W2CrS4Se2 [P3m1]
functional: r2SCAN+rVV10
unit-cell parameter a: 3.179 Å
length of lattice vector c: 19.47 Å
ρ_calc: 6.875 g/cc
mean nearest-neighbor separation: 2.410 Å

BaZnOS [Cmcm]
functional: r2SCAN
unit-cell parameter a: 3.948 Å
b lattice parameter: 12.91 Å
length of lattice vector c: 6.129 Å
ρ_calc: 5.329 g/cc
mean nearest-neighbor separation: 2.286 Å
measured: a = 3.962, b = 12.854, c = 6.117 Å (240 K, diffraction, on the paper's own axes)